{"formula": "RbH2PO2", "sg": "Pnma, orthorhombic", "xc": "r2SCAN + spin-orbit coupling", "valence spin splitting [meV]": 0.00, "valence spin splitting coefficient α [eV Å]": 0.00, "conduction spin splitting [meV]": 0.00, "conduction spin splitting coefficient α [eV Å]": 0.00}
{"formula": "stephanite (Ag5SbS4)", "xc": "HSE06", "calculated least direct gap [eV]": 1.56, "calculated band gap with spin-orbit coupling [eV]": 1.53, "calculated least direct gap with spin-orbit coupling [eV]": 1.54, "measured": "band gap 1.62 eV (stephanite, powder, diffuse reflectance spectroscopy), band gap 1.6 eV (stephanite)"}
{"formula": "SrCaSe2", "sg": "R-3m, rhombohedral", "case": "(21-34) facet, top layer SrCaSe2, then SrCaSe2", "xc": "r2SCAN+rVV10", "outer atoms move out from slab middle (Se) [Å]": 0.03, "outer atoms move out from slab middle (Sr) [Å]": -0.04, "outer atoms move out from slab middle (Ca) [Å]": -0.24}
{"formula": "Zr4C3N", "sg": "Cmmm, orthorhombic", "xc": "r2SCAN+SOC", "formation energy [eV per atom]": -1.33}
{"formula": "CoPd6AuSe4S4", "sg": "P-4, tetragonal", "xc": "PBEsol", "volume [Å³ per atom]": 18.0}
{"formula": "Ti2Mn3Ge", "sg": "R-3m, rhombohedral", "xc": "r2SCAN", "magnetic moment [μB per atom]": 0.18}
{"formula": "B1 ZnSe", "xc": "r2SCAN", "interband ε2 (3 eV)": 7.9, "interband ε2 (5 eV)": 10}
{"formula": "NaAs4O6Br", "sg": "Pnma, orthorhombic", "xc": "HSE06", "calculated least direct gap [eV]": 4.42, "calculated band gap with spin-orbit coupling [eV]": 4.30}
{"formula": "CsUVO6", "sg": "P2_1/c, monoclinic", "xc": "r2SCAN", "energy above hull [meV/atom]": 0.0, "cohesive energy [eV/atom]": 6.04, "density [g/cm³]": 5.42, "formation energy with spin-orbit coupling [eV/atom]": -2.958, "measured": "density 5.51 g/cm³ (margaritasite)"}
{"formula": "EuYGe2O7", "sg": "C2, monoclinic", "xc": "r2SCAN", "hole mass (along b) [m_e]": 4.5, "hole mass (along [101]) [m_e]": 7.8, "hole mass (at 22° from [10−1]) [m_e]": 18}
{"formula": "CaMnTeO6", "sg": "P-31c, trigonal", "xc": "r2SCAN+U", "Curie Weiss temperature [K]": -6.8}
{"formula": "V8N", "sg": "P42/mnm", "case": "at 300 K", "xc": "r2SCAN", "cubic forces at classical thermal displacements percent of harmonic": 12, "four phonon percent of heat carrying phonons scattering": 7, "tunnelling percent of conductivity": 1}
{"formula": "Na3CrSiO4(CO3)", "sg": "P2_1/m, monoclinic", "xc": "HSE06", "sizes of the largest moments within atomic spheres (Cr) [μB]": 2.41}
{"formula": "Li2AcRhH8", "sg": "P-3m1, trigonal", "xc": "r2SCAN", "distance to the next valence band [eV]": 0.20}
{"formula": "hexagonal TiB2(0001)/orthorhombic CaSO4(001) junction", "xc": "r2SCAN+rVV10", "shortest distance across [Å]": 2.04, "interface dipole [eV]": 1.87}
{"formula": "IrRh2Al8", "sg": "P1", "case": "neutral N interstitial, 33-atom cell", "xc": "PBEsol+DMFT", "largest lasting moment of a d shell in the paramagnet [μB]": 0.051, "largest instantaneous moment of a d shell [μB]": 1.119}
{"formula": "BiCdNpO6", "sg": "P-31c, trigonal", "xc": "r2SCAN", "electrons per atom (filled shells, Np 6d)": 1.7, "band centre from the valence band top (filled shells, Np 6d) [eV]": -4.06, "electrons per atom (filled shells, Np 5f)": 3.5, "band centre from the valence band top (filled shells, Np 5f) [eV]": -2.59, "electrons per atom (filled shells, O 2p)": 4.7, "band centre from the valence band top (filled shells, O 2p) [eV]": -2.73}
{"formula": "Au2ZnAl", "sg": "C2/m", "xc": "r2SCAN", "formation energy [eV per atom]": -0.26}
{"formula": "MgCu2-type ZrW2(111)/cubic ZrO2(111) junction", "xc": "r2SCAN+rVV10", "shortest distance across [Å]": 2.06, "interface dipole [eV]": 1.09}
{"formula": "LaZrNi2Ge2", "sg": "P-3m1, trigonal", "case": "(0001) facet, top layer a half-occupied layer of La, then Ge", "xc": "r2SCAN", "tensile surface stress averaged over directions [N/m]": 1.8}
{"formula": "Ag2ZnSnTe4", "sg": "I-4, tetragonal", "xc": "r2SCAN", "rms displacement along one axis (Zn, 0 K) [pm]": 5.2, "rms displacement along one axis (Zn, 300 K) [pm]": 14.3, "rms displacement along one axis (Ag, 0 K) [pm]": 5.4, "rms displacement along one axis (Ag, 300 K) [pm]": 17.6, "rms displacement along one axis (Sn, 0 K) [pm]": 4.1, "rms displacement along one axis (Sn, 300 K) [pm]": 11.9}
{"formula": "RbCuPdF5", "sg": "Imma, orthorhombic", "xc": "r2SCAN+U", "mean Bader charge (Rb) [e]": 0.93, "mean Bader charge (Cu) [e]": 1.47, "mean Bader charge (Pd) [e]": 1.10, "mean Bader charge (F) [e]": -0.70}
{"formula": "γ-Li3PO4(101)/orthorhombic AlInN2(010) [wurtzite (10-10)] junction", "xc": "r2SCAN+rVV10", "shortest distance across [Å]": 1.90}
{"formula": "CuInZrSeS2", "sg": "Cmcm, orthorhombic", "xc": "r2SCAN + spin-orbit coupling", "remark": "The undoped crystal's own electrons and holes change the coefficient by 10 μV/K or more up to 10¹⁸ per cm³ at 600 K and up to 10¹⁹ at 900 K, and the second set's often at heavier doping and lower temperature too. Those values hang on the gap, and on giving electrons and holes the same relaxation time. r2SCAN usually makes a gap too narrow", "undoped carriers of each sign (300 K) [per cm³]": 2e+14, "undoped carriers of each sign (600 K) [per cm³]": 3.5e+17, "undoped carriers of each sign (900 K) [per cm³]": 5.5e+18}
{"formula": "Co5Zn", "sg": "C2/m, monoclinic", "xc": "r2SCAN", "magnetisation [T]": 1.55, "spin polarisation at Fermi level [%]": -55}
{"formula": "LuNi4Ga2Al", "sg": "R-3m, rhombohedral", "xc": "HISS+SOC", "density of states within about 0.2 eV of the Fermi level [states/eV per atom]": 0.338}
{"formula": "Tl3SbS3", "sg": "R3m, rhombohedral", "xc": "HSE06", "electronic permittivity": 8.73, "refractive index": 2.95, "birefringence": 0.221, "reflectance below the gap": 0.244, "electronic polarisability [Å³ per formula unit]": 33.3}
{"formula": "In4NAs3", "sg": "Amm2", "xc": "PBEsol", "lowest optical phonon at the zone centre (negative if imaginary) [cm⁻¹]": 34.94}
{"formula": "Au2InGa2", "sg": "P6_3/mmc, hexagonal", "xc": "G0W0@r2SCAN", "lifetime of electrons at 2 eV by G0W0 [fs]": 14.3, "inelastic mean free path of electrons at 2 eV by G0W0 [nm]": 14.4, "inelastic mean free path of electrons at 5 eV by G0W0 [nm]": 2.8, "lifetime of holes at 2 eV by G0W0 [fs]": 8.4, "inelastic mean free path of holes at 2 eV by G0W0 [nm]": 8.0}
{"formula": "Zr4CuAl2", "sg": "I4mm, tetragonal", "xc": "r2SCAN", "width of hyperbolic range [eV]": 0.00, "mean interband ε2 from 800 to 2500 nm": 50}
{"formula": "orthorhombic GeS", "xc": "rVV10", "volume [Å³ per atom]": 22.2, "measured": "volume 20.54 Å³/atom (diffraction)"}
{"formula": "antifluorite K2Te(110)/orthorhombic Sb2Se3(100) junction", "xc": "r2SCAN+rVV10", "work of separation [J/m²]": 0.337, "shortest distance across [Å]": 3.05, "interface dipole [eV]": -1.03}